NiV2O4(SeO3)2 (P-1)
functional: r2SCAN+U
24 component of the elastic stiffness tensor in Voigt notation: -6.1 GPa
25 component of the elastic stiffness tensor in Voigt notation: -2.5 GPa
26 component of the elastic stiffness tensor in Voigt notation: 19.7 GPa
34 component of the elastic stiffness tensor in Voigt notation: -4.6 GPa
35 component of the elastic stiffness tensor in Voigt notation: -6.3 GPa
36 component of the elastic stiffness tensor in Voigt notation: -1.7 GPa

rhombohedral Rb3UNp3S8 (R-3m)
functional: HSE06
computed direct band gap: 1.35 eV

BaLaPt2As2 (P-3m1)
functional: r2SCAN
wavelength of the reflectance dip: 470 nm
dip reflectance: 27 %

orthorhombic Pd2Se3 (Cmcm)
functional: r2SCAN+rVV10
exfoliation energy (E_exf): 19.5 meV/Å^2
per-atom exfoliation energy: 69 meV atom⁻¹
monolayer ionization potential: 4.90 eV
monolayer electron affinity χ: 4.40 eV

tetragonal Fe8N (I4/mmm), v_N^{0}, N-rich limit
functional: r2SCAN
formation enthalpy: 0.99 eV

orthorhombic Na5CaH7 (Cmcm)
functional: r2SCAN+SOC
band gap Eg including spin-orbit coupling (r2SCAN): 3.58 eV

tetragonal yttrium selenide fluoride (P4/nmm)
functional: EV93
computed direct band gap: 1.268 eV

CuPtF6 (P-1), at 600 K
functional: r2SCAN
lattice thermal conductivity κL in the a direction: 1.7 W/m·K
κL,b: 1.7 W/m·K
lattice thermal conductivity κl in the c direction: 1.9 W/m·K

Zn3In2S6 (P3m1), electrons
functional: r2SCAN+SOC
remark: The undoped crystal's own electrons and holes change the coefficient by 10 μV/K or more up to 10¹⁸ per cm³ at 600 K and up to 10¹⁹ at 900 K, and the second set's often at heavier doping and lower temperature too. Those values hang on the gap, and on giving electrons and holes the same relaxation time. r2SCAN usually makes a gap too narrow. HSE06 gives these bands a gap of 0.74 eV
S at carrier concentration 1e+18 cm⁻³ and T = 300 K: -278 μV/K
S at carrier concentration 1e+19 cm⁻³ and T = 300 K: -115 μV/K
S at carrier concentration 1e+20 cm⁻³ and T = 300 K: -31 μV/K

P63mc GaN(10-10) on Pa-3 MgTe2(100)
functional: r2SCAN+rVV10
separation work: 1.23 J/m²
minimum distance across the interface d_min: 2.07 Å
interfacial dipole: -0.76 eV

Zr2TiRh4As4 (Pm)
functional: r2SCAN
Vzz at the Ti nucleus: -2.27 ×10²¹ V/m²
electric field gradient asymmetry η at the titanium nucleus: 0.37
Ti quadrupolar coupling magnitude: 13.6 MHz
highest zero-field quadrupole resonance frequency of the Ti nuclei: 2.87 MHz

trigonal GaB2Sb3 (P3m1)
functional: PBEsol
frequency of the lowest Γ-point optical mode (negative values denote imaginary frequencies): 48.60 cm-1

monazite lanthanum(III) phosphate, at 300 kelvin
functional: r2SCAN
phonon frequency below which 50% of the heat is carried: 63 cm-1
phonon frequency below which 90% of the heat is carried: 194 cm-1

cubic SrCu3Pd4O12 (Im-3)
functional: r2SCAN+U
electric field gradient asymmetry η at the oxygen nucleus: 0.69
O quadrupolar coupling magnitude: 9.95 MHz
highest zero-field quadrupole resonance frequency of the O nuclei: 2.77 MHz

monoclinic LaRhBi2 (C2/c)
functional: r2SCAN+rVV10
Fermi-level DOS projected onto La 5d orbitals (per eV per La atom): 0.69
Fermi-level DOS projected onto La 4f orbitals (per eV per La atom): 0.077
Fermi-level DOS projected onto Rh 4d orbitals (per eV per Rh atom): 0.64
Fermi-level DOS projected onto Bi 6s orbitals (per eV per Bi atom): 0.026
Fermi-level DOS projected onto Bi 6p orbitals (per eV per Bi atom): 0.36

hexagonal Ir6Sn5B2 (P-62m)
functional: r2SCAN
average frequency weighted by the Ir partial VDOS: 128 cm-1
average frequency weighted by the Sn partial VDOS: 138 cm-1
average frequency weighted by the B partial VDOS: 527 cm-1

orthorhombic RaYbCuS3 (Cmcm)
functional: r2SCAN
mean atomic volume: 23.7 Å³ per atom

cubic NaSrSb (F-43m)
functional: PET-MAD-S 1.6 (machine-learned potential)
mean atomic volume: 36.8 Å³ per atom

monoclinic Ca3PdAu (P21/c)
functional: r2SCAN
NN Pd–Pd separation: 2.84 Å
Ca–Pd nearest-neighbor distance: 2.88 Å
Ca–Au nearest-neighbor distance: 2.97 Å

monoclinic CaSn3S4 (Pm)
functional: r2SCAN and r2SCAN+rVV10
remark: signs depend on the cell's orientation
electronic EO coefficient r62^el: -0.73 pm/V
electronic EO coefficient r11^el: 2.75 pm/V
electronic EO coefficient r53^el: -1.23 pm/V
electronic EO coefficient r21^el: -0.63 pm/V
electronic EO coefficient r51^el: 2.38 pm/V
electronic EO coefficient r33^el: -9.14 pm/V

orthorhombic stannic sulfide (Pbca), cell parameters taken from ZrS2
functional: PBEsol
remark: without LO-TO splitting
highest-frequency Γ mode without LO–TO splitting: 358 cm-1
measured: unstrained SnS2 (P-3m1): highest zone-centre phonon 339 cm⁻¹ (single crystal, room-temperature far-infrared reflectivity)

hexagonal Th6TcIn2 (P-62m)
functional: r2SCAN
formation enthalpy: -0.27 eV/atom

Na2PbGeCl6 (R3)
functional: HSE06
remark: without LO-TO splitting
highest-frequency Γ mode without LO–TO splitting: 278 cm-1

cubic FeCoIrAl (F-43m)
functional: r2SCAN
R at λ = 450 nm: 57 %
R at λ = 550 nm: 61 %
R at λ = 633 nm: 52 %
R at λ = 650 nm: 51 %